According to HSE03, a nanosheet of hexagonal Se₂Zr in P6̄m2 (number of layers: 3) (remark: doubtful) has a conduction band minimum below the vacuum level of 5.5 eV. In experiments on Se2Zr (P-3m1), the surface electron affinity is 5.02 eV ((001) face, photoemission threshold minus known band gap).
According to r2SCAN+U, the (110) surface of CoSO4 in Pnma (ending in O over O, from the bulk band edges) has a conduction band minimum below the vacuum level of 4.4 eV.
According to r2SCAN+U, the (110) surface plane of cubic Ni₂O₄Ti in Fd3̄m (top layer half a layer of NiO₂, then NiTiO₂, from the bulk band edges) has a conduction band minimum below the vacuum level of 3.5 eV.
At the r2SCAN level, the (0001) surface of rhombohedral B4C in R-3m (ending in half a plane of C over 3 B, from the bulk band edges) shows a conduction band minimum below the vacuum level of 4.4 eV.
According to HSE06, the (010) surface plane of monoclinic FeMoO₄ in P2/c (top layer 2 O, then Mo, from the bulk band edges) has a conduction band minimum below the vacuum level of 5.6 eV.
According to HSE06, the (102) surface plane of bandylite (BClCuH₄O₄) (top layer half a layer of H, then O (out of OH), half a layer of Cu₂O₂H₂Cl₂, H (out of OH), BO, O, half a layer of H and 2 H, from the bulk band edges) has a conduction band minimum below the vacuum level of 3.6 eV.
According to LDA, a nanosheet of monoclinic Nb₂S₆Se₄Sn₃ in Cm (1-layer) (remark: doubtful) has a conduction band minimum below the vacuum level of 5.7 eV.
According to HSE06, the (100) surface plane of tetragonal SiTe₄Tl₂Zn in I4̄2m (16.7 Å thick layer) has a conduction band minimum below the vacuum level of 4.6 eV.
At the r2SCAN level, the (001) surface plane of orthorhombic O₆SrV₂ in Pnma (top layer O, then O and VO, from the bulk band edges) shows a conduction band minimum below the vacuum level of 4.4 eV.
At the r2SCAN level, the (10-1) surface of Ca4Nb2O9 in P21/c (ending in O over CaO2, from the bulk band edges) shows a conduction band minimum below the vacuum level of 3.1 eV.
At the HSE06 level, a nanosheet of rhombohedral BaC₂F₂O₆Pb₂ in R3̄m (number of layers: 2) shows a conduction band minimum below the vacuum level of 1.0 eV.
At the r2SCAN level, the (110) surface plane of cubic As₃Ga₄P in P4̄3m (top layer Ga₂As₂, then Ga₂AsP, from the bulk band edges) shows a conduction band minimum below the vacuum level of 3.9 eV.
According to r2SCAN+rVV10, the (101̄0) surface plane of wurtzite InP in P6₃mc (top layer InP, then InP, from the bulk band edges) has a conduction band minimum below the vacuum level of 4.2 eV. Experimentally, InP (F-43m) has a surface electron affinity of 4.38 eV (p-type).
According to PBEsol, the (110) surface of SnGe3 in Pmm2 (7.1 Å film, hydrogen-capped) has a conduction band minimum below the vacuum level of 3.5 eV.
At the r2SCAN level, the (001) surface of CaAlTaO5 in C2/c (ending in half a plane of CaAlO over O, from the bulk band edges) shows a conduction band minimum below the vacuum level of 2.5 eV.
At the HSE06 level, the (101) surface plane of lambda-BLaO₃ (top layer 2 O, then La, from the bulk band edges) shows a conduction band minimum below the vacuum level of 0.0 eV.
At the rVV10+U level, the (101̄0) surface plane of alpha-O₃U in P3̄m1 (13.0 Å thick layer) shows a conduction band minimum below the vacuum level of 5.8 eV.
According to r2SCAN, the (100) surface plane of monoclinic AgInO₅S in C2/c (top layer O, then O and AgInOS, from the bulk band edges) has a conduction band minimum below the vacuum level of 4.2 eV.
According to r2SCAN+rVV10, the (011) surface plane of orthorhombic PdRb₂Se₂ in Immm (top layer Rb, then Se, from the bulk band edges) has a conduction band minimum below the vacuum level of 2.2 eV.
According to r2SCAN, the (10-11) surface of YF3 in P-3c1 (ending in F over half a plane of F, half a plane of F and Y, from the bulk band edges) has a conduction band minimum below the vacuum level of 1.1 eV.
At the HSE06 level, the (001) surface plane of tetragonal OSZr (top layer S, then Zr, from the bulk band edges) shows a conduction band minimum below the vacuum level of 5.5 eV.
According to HSE06, the (103) surface plane of tetragonal Ag₂BeS₄Sn in I4̄2m (top layer Ag, then S, from the bulk band edges) has a conduction band minimum below the vacuum level of 4.6 eV.
At the LDA level, the (001) surface of AgGaOS in P21/c (11.6 Å film) shows a conduction band minimum below the vacuum level of 4.9 eV.
According to r2SCAN, the (331̄) surface plane of monoclinic S₂TeZn₃ in Cc (top layer Zn₂TeS₂, then Zn, from the bulk band edges) has a conduction band minimum below the vacuum level of 3.7 eV.